crystal; space group; theory; bulk modulus [GPa]; lab value
LaNb₃O₉; P2₁/m; DFT-r2SCAN; 133; -
TaPt₉Ga₂; P4/mmm; DFT-r2SCAN; 245; -
BaAuAl2; Cmcm; DFT-r2SCAN; 54; -
V₂AlN; R3̄m; DFT-PBEsol; 183; -
Pt₂BiSb; Pmma; r²SCAN+rVV10; 134; -
Au2Bi3; P63/mmc; r²SCAN+rVV10; 81; -
Ta5NbW4; P4/mmm; DFT-r2SCAN; 238; -
TbVO₄; I4₁/amd; PBE0; 139; bulk modulus 122 GPa (zircon, powder, 300 K, high-pressure synchrotron XRD)